crystal, symmetry, case, method, remark, result, measured
LaPt2CuGa, I-4m2, -, r2SCAN meta-GGA, -, states at the Fermi level per eV per atom of its element (La 5d) 0.44; states at the Fermi level per eV per atom of its element (La 4f) 0.082; states at the Fermi level per eV per atom of its element (Pt 5d) 0.27; states at the Fermi level per eV per atom of its element (Cu 3d) 0.13; states at the Fermi level per eV per atom of its element (Ga 4s) 0.080; states at the Fermi level per eV per atom of its element (Ga 4p) 0.50, -
"HfO2–ZrO2–Al2O3 glass (73.7 mol% HfO2, 21.1 mol% ZrO2, 5.3 mol% Al2O3)", -, -, r2SCAN meta-GGA, a learned potential made the glass, static dielectric constant 19.298, -
intermetallic Hf3Zr2In3, "Pmmm, No. 47", -, r2SCAN meta-GGA, -, resistivity times mean free path along worst axis 24.3 ×10⁻¹⁶ Ω m², -
Al0.125Ga0.875Sb/GaSb on Al0.125Ga0.875Sb(001), -, -, HSE06 + spin-orbit coupling, -, electron barrier from the first layer into the second -0.070 eV; hole barrier from the first layer into the second -0.063 eV; calculated first layer's gap 0.711 eV; calculated second layer's gap 0.579 eV, -
Ga3NPSb, P3m1, -, DFT (PBEsol), -, density of states within about 0.2 eV of the Fermi level 0.178 states/eV per atom, -
nickel rhodium sulfide (Ni8RhS8), "Fm-3m, No. 225", -, r2SCAN meta-GGA, -, interband ε2 (3 eV) 8.5; interband ε2 (5 eV) 4.5, -
Ag2SnSiTe4, "Fmm2, No. 42", -, HSE06 hybrid DFT, -, electronic permittivity 11.6; refractive index 3.40; birefringence 1.206; reflectance below the gap 0.298; electronic polarisability 46.3 Å³ per formula unit, -
NaCl-type potassium iodide, -, -, r2SCAN+rVV10, -, formation energy -1.69 eV per atom, formation enthalpy = -327.9 kJ/mol (compiled standard enthalpy)
intermetallic Ba2Ni2Ga, "R-3m, No. 166", -, r2SCAN+rVV10, -, field gradient Vzz (Ba) -5.20 ×10²¹ V/m²; field gradient's asymmetry (Ba) 0.00; quadrupole coupling size (Ba) 29.6 MHz; highest NQR line (Ba) 14.8 MHz; field gradient Vzz (Ni) 4.33 ×10²¹ V/m²; field gradient's asymmetry (Ni) 0.00, -
barium manganese vanadium oxide (BaMnV2O8), "C2/m, No. 12", -, r2SCAN+U, -, "electrons per atom (filled shells, Ba 5p) 5.9; band centre from the valence band top (filled shells, Ba 5p) -10.13 eV; electrons per atom (filled shells, Mn 3d) 4.7; band centre from the valence band top (filled shells, Mn 3d) -3.86 eV; electrons per atom (filled shells, V 3d) 2.9; band centre from the valence band top (filled shells, V 3d) -2.98 eV", -
KThAsSe, "R3m, No. 160", -, r2SCAN meta-GGA, -, net magnetic moment 0.00 μB per atom, -
Sr2CaSnSe4, P2/m, electrons, r2SCAN + spin-orbit coupling, -, highest power factor over relaxation time (300 K) 16 ×10¹⁰ W/(m K² s); highest power factor over relaxation time (600 K) 42 ×10¹⁰ W/(m K² s); highest power factor over relaxation time (900 K) 69 ×10¹⁰ W/(m K² s), -
"SnO2–In2O3–Ga2O3–ZnO glass (68.7 mol% SnO2, 12 mol% In2O3, 8.4 mol% Ga2O3, 10.8 mol% ZnO)", -, -, r2SCAN+rVV10, a learned potential made the glass, harmonic heat capacity (100 K) 0.163 J/(g K); harmonic heat capacity (150 K) 0.244 J/(g K); harmonic heat capacity (200 K) 0.307 J/(g K); harmonic heat capacity (250 K) 0.354 J/(g K); harmonic heat capacity (300 K) 0.388 J/(g K); harmonic heat capacity (400 K) 0.432 J/(g K), -
sodium thallium lanthanum chloride (NaTlLaCl5), "C2/c, No. 15", -, r2SCAN+rVV10, -, volume 31.7 Å³ per atom, -
barium yttrium silver oxide (BaYAgO3), "P2_1/m, No. 11", -, r2SCAN meta-GGA, -, formation energy -2.57 eV per atom, -
Al2GeTe, "I-42d, No. 122", "(110) surface plane, Al-terminated, with GeTe beneath, from the bulk band edges", HSE06 hybrid DFT, -, surface electron affinity 3.60 eV, -
caesium praseodymium sulfate, "Pnna, No. 52", temp. 300 K, r2SCAN meta-GGA, -, cubic forces at classical thermal displacements percent of harmonic 14; four phonon percent of heat carrying phonons scattering 15; tunnelling percent of conductivity 27, -
MgVO3, Cmcm, -, "r2SCAN, with HSE06's ε∞", -, "highest vibration at Γ, with the longitudinal shift 1086 cm⁻¹", -
intermetallic SrIrZnSn, "R3m, No. 160", -, r2SCAN meta-GGA, -, unscreened plasma energy of free electrons 3.78 eV; least unscreened plasma energy over polarisations 1.92 eV; lowest plasmon 12.28 eV; plasmonic quality −ε1/ε2 at 633 nm 0.77; sunlight absorbed by an opaque piece 42 %; daylight through a 10 nm film 40 %, -
La2FeAlO6, R-3, "(10-14) surface, ending in 2 O over La2FeAlO2", r2SCAN+U, -, moment within spheres of topmost atoms (Fe) 3.81 μB, -
GaVO4, Cmcm, "(011) surface, ending in 3 O over O, from the bulk band edges", r2SCAN meta-GGA, -, surface electron affinity 5.14 eV, -
AgGa2AsS2, Pnnm, -, r2SCAN meta-GGA, -, bulk modulus 67 GPa, -
cesium praseodymium sulfide (CsPrS2), "R-3m, No. 166", Cl at the S position, HSE06 hybrid DFT, further charges may be stable; 4f levels left out, transition level above valence band (+1/0) 2.96 eV; transition level below conduction band (+1/0) 0.04 eV, -
SnMoSSe3, "Pm, No. 6", -, rVV10, -, volume 24.5 Å³ per atom, -
intermetallic RuRh5Pd2, "I4/mmm, No. 139", -, r2SCAN meta-GGA, -, "electrons per atom (filled shells, Ru 4d) 7.1; band centre from the Fermi level (filled shells, Ru 4d) -3.26 eV; electrons per atom (filled shells, Rh 4d) 8.1; band centre from the Fermi level (filled shells, Rh 4d) -3.03 eV; electrons per atom (filled shells, Pd 4d) 9.2; band centre from the Fermi level (filled shells, Pd 4d) -3.13 eV", -
HgCr2Se3S, "Imm2, No. 44", -, r2SCAN shifted to the HSE06 gap, -, refractive index at long wavelengths 3.21; electronic permittivity 10.3; refractive index at 589 nm 3.91; birefringence at long wavelengths 0.011; birefringence at 589 nm 0.135; onset of direct absorption at 1 per μm 0.81 eV, -
thallium cerium mercury selenide (TlCeHgSe3), "Cmcm, No. 63", -, r2SCAN+rVV10, -, mean Bader charge (Tl) 0.62 e; mean Bader charge (Ce) 1.79 e; mean Bader charge (Hg) 0.21 e; mean Bader charge (Se) -0.87 e, -
hafnium carbodiimide, "Pbcn, No. 60", -, r2SCAN meta-GGA, -, calculated band gap 3.07 eV, -
Ca2OsO6, P42/mnm, -, HSE06 hybrid DFT, -, calculated least direct gap 2.02 eV; calculated band gap with spin-orbit coupling 1.93 eV; calculated least direct gap with spin-orbit coupling 1.93 eV, -
Ti on top of CdS(0001), -, -, r2SCAN with HSE06 band edges, this method failed a lab check: a barrier's change between two contacts on one III–V crystal; this method failed a lab check: a barrier's change between two nitrides or other such compounds on Si or Ge, electron barrier -0.37 eV; hole barrier 2.54 eV, "Ti on CdS: Schottky barrier for electrons = 0.84 eV (300 K, n-type, highest reported value)"
NpOCl4, "I4/m, No. 87", -, r2SCAN+rVV10, -, mean Bader charge (Np) 2.57 e; mean Bader charge (O) -0.95 e; mean Bader charge (Cl) -0.40 e, -
K2NdP5O15, "Cc, No. 9", -, r2SCAN meta-GGA, -, elastic constant (C44) 25.6 GPa; elastic constant (C55) 32.7 GPa; elastic constant (C66) 31.8 GPa; elastic constant (C15) -2.0 GPa; elastic constant (C25) -0.9 GPa; elastic constant (C35) 5.0 GPa, -